Simulation summary

Calculations on the (11-20) Ru7Mo surface in P-6m2 (4.1 Å thick layer) with DFT-PBEsol yield a N(E) within ~0.2 eV of EF of 1.210 states/eV per atom.
Calculations on Au3AsO6 in Cmmm with SevenNet-l3i5 (machine-learned potential) yield an average volume per atom of 13.6 Å^3/atom.
Calculations on Ba2AgB2O6 in C2/m (evaluated at temperature T = 600 K) with DFT (r2SCAN) yield a phonon frequency below which 50% of the heat is carried for a grain size of 100 nm of 57 cm⁻¹ and a phonon frequency below which 90% of the heat is carried for a grain size of 100 nm of 274 cm⁻¹.
Calculations on KYNb6F18 in R3 with DFT (r2SCAN) yield an energy above hull (E_hull) of 1 meV per atom, a cohesion energy of 5.50 eV per atom and a crystal density of 4.22 g cm⁻³.
With DD-RSH-CAM+SOC, we obtain for a Sn substitutional on Pb (site 4 of 4) in Pb7STe6 in C2/m (1/21 substitution) a theoretical HOMO-LUMO energy gap ΔEHL of 0.081 eV.
With DFT (r2SCAN), we obtain for Pt6Ni5Mo in Cmmm a net magnetization of 0.35 μB/atom.
With DFT (r2SCAN), we obtain for PdNiPt8 in P4/m (biaxial ε∥ = -0.8%, (001) plane) (remark: doubtful: the cells may be in different spin or electronic states, so their differences needn't come from the stated change) a net magnetization of 0.26 μB/atom.
Calculations on a K-site vacancy in CuKS in Pnma (at the allowed chemical potentials that minimize its formation energy) with r2SCAN+rVV10 with HSE06 band edges (remark: further charges may be stable) yield an E_f(q = 0, EF = E_VBM) of 1.74 eV and an E_f(q = -1, EF = E_VBM) of 2.71 eV.
With DFT (r2SCAN), we obtain for Mo2Ba3O9 in R-3c (evaluated at temperature T = 300 K) a phonon frequency below which 50% of the heat is carried for a grain size of 100 nm of 43 cm⁻¹ and a phonon frequency below which 90% of the heat is carried for a grain size of 100 nm of 242 cm⁻¹.
Calculations on MoSr2O4 in Pbca with r2SCAN+U yield an energy above hull (E_hull) of 0.0 meV per atom and a crystal density of 5.49 g cm⁻³.
Calculations on SnSeS in I212121 (superlattice period 1 + 1) with TASK yield a CBM effective mass of 0.59 m_e.
With DFT (r2SCAN), we obtain for Ga7Ni5Y in Imm2 a plasma frequency of 2.69 eV, a root-mean-square Fermi velocity of 3.43 ×10⁵ m/s, a bulk resistivity × electron mean free path of 27.3 ×10⁻¹⁶ Ω m², a smallest intraband plasma frequency of 2.07 eV, a plasma frequency along the direction where it is highest of 3.53 eV and a ρ0λ along the best axis of 17.5 ×10⁻¹⁶ Ω m².
With DFT (LDA), we obtain for PtBaH4 in Immm a theoretical bandgap of 1.48 eV.
Calculations on MoNbSnO6 in P42nm (evaluated at temperature T = 600 K) with r2SCAN+U yield a lattice thermal conductivity along the a axis of 8.8 W m-1 K-1, a lattice thermal conductivity along the b axis of 8.8 W m-1 K-1 and a κL along c of 9.6 W m-1 K-1.
Calculations on Nb2CeK3O8 in P-3m1 with r2SCAN+U yield a magnetic moment on the cerium atom of 0.94 μ_B.
With DFT (r2SCAN), we obtain for the (013) surface of Ba3Al2Sn2 in Immm (ending in Ba over Al) a mean of the two principal surface stresses (tension positive) of 0.4 N/m.
Calculations on FePO4 in P-1 with r2SCAN+U shifted to the HSE06 gap yield a direct absorption onset at α = 1 μm⁻¹ of 4.16 eV, a theoretical absorption onset relative to the band gap of 0.06 eV, a direct absorption onset at α = 10 μm⁻¹ of 4.28 eV, a 589 nm absorption coefficient due to k-conserving transitions of 0.00 per μm and a maximum theoretical PV efficiency for a 0.5-micrometer-thick absorber (direct absorption only) of 0.0 %.
With r2SCAN+rVV10, we obtain for rhombohedral MgTiO3(01-12) covered by orthorhombic perovskite YScO3(110) a work of interfacial separation of 2.01 J m-2, a shortest interfacial contact distance of 1.80 angstrom and an interface dipole (ID) of -0.99 eV.
With DFT (r2SCAN), we obtain for LuSbO4 in Cmmm a theoretical bandgap of 1.96 eV.
With DFT (r2SCAN), we obtain for ZrMg6Ca in P4/mmm (remark: metallic, and in good metals electrons carry most of the heat) a B/G of 1.66, a speed of longitudinal sound waves of 5.61 km/s, a transverse elastic wave velocity vt of 3.24 km/s, a vm of 3.60 km/s, a θD of 370 K and a lower limit of lattice thermal conductivity of 0.80 W m-1 K-1.
With DFT-PBEsol, we obtain for Ba2Zn4Al2SiGe in Amm2 (-2.25% uniaxial strain along [001], other dimensions held) a N(E) within ~0.2 eV of EF of 0.370 states/eV per atom, an E_strain of 3.609 meV per atom and a tension-positive uniaxial stress of -2.492 GPa.
With r2SCAN+rVV10, we obtain for rhombohedral RbLaS2(0001) covered by hexagonal Mg(0001), fit 2 (remark: this method failed a lab check: work of separation) a work of interfacial separation of 0.146 J m-2.
With PBEsol+SOC, we obtain for YRu4Sn6 in I-42m a ρ (I ∥ a) at 300 K of 240 uOhm cm and an electrical resistivity along the c axis at 300 K of 220 uOhm cm.
With DFT (r2SCAN), we obtain for La6BO6N3 in Cmcm an average volume per atom of 15.7 Å^3/atom. In experiments on it, the volume is 15.84 Å³/atom (diffraction).